Calculated properties

MgMn2B2 (space group I4/mmm, tetragonal); TM; mean density of states in a window of roughly ±0.2 eV centred on E_F 0.657 states/eV per atom; electron spin polarization in an energy window around E_F 43.03 %; maximum spin magnetic moment on a single atom 0.572 μB
Ag2AsS3 (space group Imm2, orthorhombic); LDA (remark: doubtful); mean density of states in a window of roughly ±0.2 eV centred on E_F 0.448 states/eV per atom
ZrPtZn2 (space group F-43m); r²SCAN; mean density of states in a window of roughly ±0.2 eV centred on E_F 0.383 states/eV per atom; average Fermi velocity 3.757 10⁵ m/s
Heusler ZrNi2Sn, (110)-oriented surface, 11.0 Å film; r²SCAN; mean density of states in a window of roughly ±0.2 eV centred on E_F 0.739 states/eV per atom
Cd3In2Al (space group Cmmm); r²SCAN; mean density of states in a window of roughly ±0.2 eV centred on E_F 0.385 states/eV per atom
Hf2CN (space group Pmma, orthorhombic), on the lattice of Nb2CN; rMS-RPBEl; mean density of states in a window of roughly ±0.2 eV centred on E_F 0.264 states/eV per atom
Cs2TaF2Br4 (space group C2/m, monoclinic), (110)-oriented surface, 18.3 Å film; r²SCAN; mean density of states in a window of roughly ±0.2 eV centred on E_F 0.541 states/eV per atom
In3SbSe2 (space group I4/mmm), +2.4% uniaxial strain along [110]; HSE06; mean density of states in a window of roughly ±0.2 eV centred on E_F 0.267 states/eV per atom; energy difference ΔE with respect to the unstrained lattice 3.231 meV atom⁻¹; longitudinal stress in uniaxial tension (+) or compression (−) 1.887 GPa
HfPtPd2 (space group I4/mmm, tetragonal), (100)-oriented surface, 4.0 Å film; HSE06; mean density of states in a window of roughly ±0.2 eV centred on E_F 0.276 states/eV per atom
NbZr3CN3 (space group Pmm2); HSE03 (remark: doubtful: the k-mesh, or the interpolation on it, may be too coarse); mean density of states in a window of roughly ±0.2 eV centred on E_F 0.265 states/eV per atom
Sr2Zn6Ga3 (space group P-62m, hexagonal), (10-10)-oriented surface, 13.3 Å film; HSE06; mean density of states in a window of roughly ±0.2 eV centred on E_F 0.351 states/eV per atom
Mg2Sc6N (space group Fm-3m); WC; mean density of states in a window of roughly ±0.2 eV centred on E_F 1.117 states/eV per atom
Mo3Pt2Cu3 (space group R32); HSE06; mean density of states in a window of roughly ±0.2 eV centred on E_F 0.356 states/eV per atom
Ni2In-type MnFeGe (space group P63/mmc), +3% uniaxial strain along [1-100]; r²SCAN; mean density of states in a window of roughly ±0.2 eV centred on E_F 0.404 states/eV per atom; electron spin polarization in an energy window around E_F 2.59 %; maximum spin magnetic moment on a single atom 3.447 μB; energy difference ΔE with respect to the unstrained lattice -45.85 meV atom⁻¹; longitudinal stress in uniaxial tension (+) or compression (−) 2.936 GPa
Sn2C (space group Fm-3m, cubic); PBEsol; mean density of states in a window of roughly ±0.2 eV centred on E_F 0.283 states/eV per atom; average Fermi velocity 7.549 10⁵ m/s
Zr2Ta2Rh (space group I4/mmm), (101) surface, 13.0 Å film; r²SCAN; mean density of states in a window of roughly ±0.2 eV centred on E_F 0.903 states/eV per atom
AlPbTe3 (space group P-31m, trigonal); rev-vdW-DF2; mean density of states in a window of roughly ±0.2 eV centred on E_F 0.696 states/eV per atom
V6B3C (space group Amm2), on the lattice of Mo6B3C; HSE12; mean density of states in a window of roughly ±0.2 eV centred on E_F 0.234 states/eV per atom
Al4Sb3As (space group R-3m), at 3 GPa; AM05; mean density of states in a window of roughly ±0.2 eV centred on E_F 0.390 states/eV per atom
Hf4AuHgC2 (space group P-6m2); LDA; mean density of states in a window of roughly ±0.2 eV centred on E_F 0.528 states/eV per atom
Sn3Se4Te2 (space group P-3m1, trigonal); rVV10; mean density of states in a window of roughly ±0.2 eV centred on E_F 0.389 states/eV per atom; Voigt–Reuss–Hill shear modulus 10.09 GPa; Hill-averaged Young's modulus 26.65 GPa; single-crystal elastic constant C11 63.02 GPa; single-crystal elastic constant C12 24.08 GPa; single-crystal elastic constant C13 22.04 GPa
Ti3Ir (space group Immm, orthorhombic), (010)-oriented surface, 8.8 Å film; PBEsol; mean density of states in a window of roughly ±0.2 eV centred on E_F 1.341 states/eV per atom
Ba2Cd2Au4LiZn (space group C222, orthorhombic); r2SCAN+SOC (remark: doubtful); mean density of states in a window of roughly ±0.2 eV centred on E_F 0.421 states/eV per atom
SrMg2Ag4 (space group I4/mmm, tetragonal); r²SCAN (remark: doubtful); mean density of states in a window of roughly ±0.2 eV centred on E_F 0.326 states/eV per atom
CsCoCl3 (space group P6_3/mmc, hexagonal), +1.5% biaxial strain in the (0001) plane; PBEsol; mean density of states in a window of roughly ±0.2 eV centred on E_F 0.890 states/eV per atom; electron spin polarization in an energy window around E_F -98.02 %; maximum spin magnetic moment on a single atom 2.434 μB; average in-plane stress (tensile positive) 0.542 GPa [experiment: CsCoCl3 (P63/mmc): ordered moment 3.11 μB (for Co, extrapolated to 0 K, by neutron diffraction, on a single crystal)]
HfScAg8 (space group P4/m, tetragonal); PBEsol; mean density of states in a window of roughly ±0.2 eV centred on E_F 0.231 states/eV per atom; Voigt–Reuss–Hill shear modulus 46.29 GPa; Hill-averaged Young's modulus 123.5 GPa; single-crystal elastic constant C11 162.3 GPa; single-crystal elastic constant C12 94.16 GPa; single-crystal elastic constant C13 111.8 GPa
NbCr6Mo (space group P4/mmm); r²SCAN; mean density of states in a window of roughly ±0.2 eV centred on E_F 0.503 states/eV per atom
MgSc2SnO (space group P4/mmm, tetragonal); PBEsol; mean density of states in a window of roughly ±0.2 eV centred on E_F 0.631 states/eV per atom
W2N (space group P6_3/mmc, hexagonal), +0.8% biaxial strain in the (0001) plane; BLYP; mean density of states in a window of roughly ±0.2 eV centred on E_F 0.733 states/eV per atom; energy difference ΔE with respect to the unstrained lattice 3.068 meV atom⁻¹; average in-plane stress (tensile positive) 4.723 GPa
Zr2PtNiSi4 (space group Pm, monoclinic), +3% biaxial strain in the (100) plane; TPSS; mean density of states in a window of roughly ±0.2 eV centred on E_F 0.536 states/eV per atom
SrCuSi (space group P63/mmc); HSE06; mean density of states in a window of roughly ±0.2 eV centred on E_F 0.408 states/eV per atom
Cr3FeAl4 (space group P4/mmm, tetragonal); r²SCAN (remark: not the ground state); mean density of states in a window of roughly ±0.2 eV centred on E_F 0.501 states/eV per atom; electron spin polarization in an energy window around E_F -63.22 %; maximum spin magnetic moment on a single atom 2.549 μB